First-principles data

Ca2Ir2O7 (I41/amd), S substituting for O (next to 2 Ir), 1 in 28 | SevenNet-l3i5 (machine-learned potential) | energy of substitution: 2.36 eV
AgSb2O6 (C2/m) | r2SCAN shifted to the HSE06 gap | calculated onset energy in excess of the band gap Eg: 0.44 eV | direct optical absorption onset E_onset at 10 μm⁻¹: 2.06 eV | ideal solar cell efficiency for a 0.5 μm thick absorber with direct absorption only: 18.4 %
CdZn4Se5 (I-4m2), free carriers (electrons) | r2SCAN + spin-orbit coupling | peak thermoelectric power factor per relaxation time at room temperature: 1.4 ×10¹⁰ W/(m K² s) | peak thermoelectric power factor per relaxation time at 600 K: 3.8 ×10¹⁰ W/(m K² s) | peak thermoelectric power factor per relaxation time at 900 K: 6.8 ×10¹⁰ W/(m K² s)
C16H16N2O5Zn (P-1) | r2SCAN+rVV10 | N 2p electron count per atom (filled states): 3.7 | band center ε_2p − E_VBM of occupied N states: -4.34 eV | H 1s electron count per atom (filled states): 0.7 | band center ε_1s − E_VBM of occupied H states: -5.30 eV | Zn 3d electron count per atom (filled states): 9.9 | band center ε_3d − E_VBM of occupied Zn states: -4.14 eV
beta-zinc(II) oxalate, positive charge carriers (holes) | r2SCAN + spin-orbit coupling | Seebeck coefficient at room temperature and a carrier concentration of 1e+18 cm⁻³: 703 μV/K | Seebeck coefficient at room temperature and a carrier concentration of 1e+19 cm⁻³: 505 μV/K | Seebeck coefficient at room temperature and a carrier concentration of 1e+20 cm⁻³: 308 μV/K | Seebeck coefficient at room temperature and a carrier concentration of 1e+21 cm⁻³: 120 μV/K
Ba8RhPt2In (P2/m) | r²SCAN | absorptive part of the interband relative permittivity at 0.5 eV: 24 | absorptive part of the interband relative permittivity at 0.75 eV: 25 | absorptive part of the interband relative permittivity at 1 eV: 20 | absorptive part of the interband relative permittivity at 1.25 eV: 18 | absorptive part of the interband relative permittivity at 1.5 eV: 18 | absorptive part of the interband relative permittivity at 2 eV: 11
Nb2CrMn (Fm-3m) | HISS | lowest optical-branch frequency at the BZ center (negative for an imaginary mode): 244.1 cm^-1
MgCdSnS3 (P3m1), +1% biaxial strain in the (11-20) plane, other dimensions held | HSE06 | lowest optical-branch frequency at the BZ center (negative for an imaginary mode): 47.09 cm^-1
Cu3ZnCo4O12 (Im-3) | r2SCAN+U | atomic volume: 8.7 Å^3/atom
PbFCl-type LaSF(001)/tetragonal Sr3Ti2O7(001) junction | r2SCAN+rVV10 with HSE06 band edges | valence-band offset (LaSF minus Sr3Ti2O7): -0.75 eV | conduction-band offset (LaSF minus Sr3Ti2O7): -1.85 eV
ZnBeTe2 (I-42d), positive charge carriers (holes) | HSE06 + spin-orbit coupling | peak thermoelectric power factor per relaxation time at room temperature: 5.6 ×10¹⁰ W/(m K² s) | peak thermoelectric power factor per relaxation time at 600 K: 16 ×10¹⁰ W/(m K² s) | peak thermoelectric power factor per relaxation time at 900 K: 31 ×10¹⁰ W/(m K² s)
SrGa2B2O7 (Cmcm) | r²SCAN | electronic part of the relative permittivity (εel): 3.00 | ε_ionic: 5.98 | n: 1.73 | Δn: 0.071 | normal-incidence reflectance below the band gap: 0.072 | high-frequency polarizability α∞: 13.3 Å³ per formula unit
SrPd9Ge2 (I4_1/amd) | r²SCAN | unscreened Drude plasma energy: 3.18 eV | minimum principal-axis bare plasma energy ħω_p,min: 3.06 eV | −Re(ε)/Im(ε) at a wavelength of 633 nm: 0.27 | αs (opaque sample): 37 % | fraction of daylight transmitted by a 10-nm-thick film: 23 % | width of the photon-energy range with hyperbolic dispersion: 0.00 eV
MgSnTeO6 (P-31c) | r²SCAN (remark: without LO-TO splitting) | ω_max(Γ): 708 cm^-1
Si3GeO8 (C2) | HSE06+BSE | exciton binding energy (lowest direct state): 1.547 eV | first bright exciton energy EX: 5.661 eV | 589 nm refractive index with excitonic contributions included: 1.592
layered perovskite Ca3Ti2O7 | r²SCAN | calculated minimum vertical gap between the valence and conduction bands: 2.95 eV; vs experiment: band gap = 3.94 eV (single crystal, 300 K, optical absorption)
MgPbSSe (R3m), +2.4% uniaxial strain along [0001], other dimensions held | PBEsol | lowest optical-branch frequency at the BZ center (negative for an imaginary mode): 69.24 cm^-1
tetragonal strontium zirconium trioxide | r2SCAN shifted to the HSE06 gap | direct optical absorption onset E_onset at 1 μm⁻¹: 5.42 eV | calculated onset energy in excess of the band gap Eg: 0.19 eV | direct optical absorption onset E_onset at 10 μm⁻¹: 5.75 eV | 589 nm absorption coefficient due to k-conserving transitions: 0.00 per μm | ideal solar cell efficiency for a 0.5 μm thick absorber with direct absorption only: 0.0 %
K2Hg3Te2 (C2/m) | HSE06 | calculated minimum vertical gap between the valence and conduction bands: 0.54 eV | calculated energy gap including spin-orbit interaction: 0.34 eV | calculated Eg^dir (with SOC): 0.34 eV
Cu2ZrTe3 (C2/m), Zr self-interstitial (Zr_i) | r2SCAN+rVV10 with HSE06 band edges (remark: further charges may be stable) | number of unpaired electrons in the +3 charge state: 1
chalcopyrite silver indium ditelluride, electron self-trapping | r2SCAN+rVV10 (remark: no self-trapped carrier was found) | E_trap: 0.00 eV
UAsS (P4/nmm) | r²SCAN | D(EF): 0.53 per eV per atom
RbCuZrSe3 (Cmcm) | revPBE+D3 | formation energy: -1.10 eV per atom
FeNi12In3 (P4/mmm) | r²SCAN | average Bader charge of Fe: 0.52 e | average Bader charge of Ni: -0.18 e | average Bader charge of In: 0.54 e
LaCuAs2 (Fmm2) | r²SCAN | mean ε2 over 800–2500 nm (interband only, no Drude term): 9.9
MgCrIr2 (P4/mmm) | r²SCAN | shortest Cr–Ir bond length: 2.59 angstrom | shortest Mg–Ir bond length: 2.70 angstrom
Y40O60 glass, W-for-Y substitution (W_Y) | HSE06 (remark: this method missed its lab check; a learned potential made the glass) | σ[ε_vert(-1→0) − E_VBM] over sites: 0.37 eV
film of α-Ga(100) on trigonal MgBe2N2(0001) | r2SCAN+rVV10 (remark: this method failed a lab check: work of separation) | work of separation W_sep: 0.535 J m⁻²
S (Pnnm) | HSE12 | calculated Eg: 3.55 eV; vs experiment: S (Fddd): band gap = 2.65 eV (direct)
Hf13Re2Te10 (I4), far pair | r²SCAN | density of states N(E) averaged over approximately EF ± 0.4 eV: 0.403 states/eV per atom
TiVSn (001) surface (I4/mmm), 21.4 Å film | LDA | calculated Eg: 0.00 eV
KHg2CoO4 (I222) | HSE06 | calculated Eg: 2.22 eV